First-principles data

* PtP2O7 in P-1: r²SCAN ΔE$_{f}$ -1.8 eV per atom
* Sr$_{3}$In$_{2}$As$_{4}$ in Pnnm, #58: r2SCAN+rVV10 C44 44.8 GPa, C55 33.8 GPa, C66 23.6 GPa
* ZrPd$_{6}$Pt$_{2}$ in Immm, #71: AM05 (remark: doubtful: it includes the strain energy of another functional's geometry) ΔE$_{f}$ -0.4 eV per atom
* W$_{2}$CoB$_{2}$ in Immm, #71: r²SCAN average phonon frequency of the W atoms 165 cm^-1, average phonon frequency of the Co atoms 256 cm^-1, average phonon frequency of the B atoms 565 cm^-1
* defect chalcopyrite HgGa2Se4 in I-4: GW (G₀W₀@r2SCAN) calculated band gap 2.1 eV [expt.: band gap 2.08 eV (experimental column of Table 2)]
* KCaHF$_{2}$ in P4/mmm, #123: r²SCAN average Bader volume per K atom 22.1 Å³, average Bader volume per Ca atom 12.1 Å³, average Bader volume per H atom 16.2 Å³, average Bader volume per F atom 17.9 Å³
* NH$_{4}$Te$_{2}$ in I$\bar{4}$2m, #121: r2SCAN+rVV10 average Bader volume per N atom 15.9 Å³, average Bader volume per H atom 3.5 Å³, average Bader volume per Te atom 40.7 Å³
* SnF$_{4}$ in I4/mmm, #139, electrons: HSE06 + spin-orbit coupling Seebeck coefficient α for a doping density of 1e+18/cm³ at 300 K -420 uV/K, Seebeck coefficient α for a doping density of 1e+19/cm³ at 300 K -228 uV/K, Seebeck coefficient α for a doping density of 1e+20/cm³ at 300 K -76 uV/K
* Sc$_{5}$Pd$_{6}$Zn in Immm, #71: r²SCAN average Bader volume per Sc atom 10.6 Å³, average Bader volume per Pd atom 23.1 Å³, average Bader volume per Zn atom 14.7 Å³
* Hf2ZrFe2Pd2As4 in Pm: r²SCAN magnitude of the Zr spin magnetic moment with spin-orbit coupling 0.18 μB, magnitude of the Fe spin magnetic moment with spin-orbit coupling 2.47 μB, total spin magnetic moment with spin-orbit coupling 4.13 μB per formula unit
* CsLaZnTe$_{3}$ in Cmcm, #63: r2SCAN + spin-orbit coupling 900 K intrinsic carrier concentration 1.9e+15 cm⁻³
* SmBO$_{3}$ in P$\bar{1}$, #2, self-trapped electron: r²SCAN E$_{trap}$ 0.92 eV, E$_{c}$ − E$_{t}$ 3.25 eV, lattice distortion energy 2.33 eV
* Cs$_{3}$Sn$_{2}$Br$_{5}$Cl$_{2}$ in I4/mmm, #139: r2SCAN+rVV10 convex hull distance ΔE$_{hull}$ 28 meV atom⁻¹, cohesive energy 3.16 eV per atom, density 3.86 g/cm3, SOC-corrected formation energy -1.542 eV per atom
* MoSi2-type Hf$_{2}$Cu: HSE06+D3 average volume per atom 18 Å^3/atom [expt.: volume 18.64 Å³/atom (diffraction)]
* Sr$_{2}$AgZn$_{4}$In$_{3}$ in P$\bar{4}$m2, #115: r²SCAN reflectance (λ = 450 nm) 54 %, reflectance (λ = 550 nm) 65 %, reflectance (λ = 633 nm) 65 %, reflectance (λ = 650 nm) 65 %
* Mg$_{5}$AgZn$_{4}$ in P4/mmm, #123: r²SCAN ρλ along the worst axis 13.1 ×10⁻¹⁶ Ω m²